compound, space group, case, experimental value, theory, result
TiTaWAl, F-43m, "Nb substituting for Ti, 1 in 8", -, r²SCAN+SOC, ΔE_sub 0.65 eV
monoclinic P2Te2O9, Cc, -, "size of the birefringence 0.1379 (at 404.66 nm, from measured refractive indices)", r2SCAN, electronic dielectric constant 3.65; ionic dielectric constant 11.5; optical refractive index 1.91; birefringence 0.106; sub-bandgap reflectance 0.098; optical polarizability 19.2 Å³ per formula unit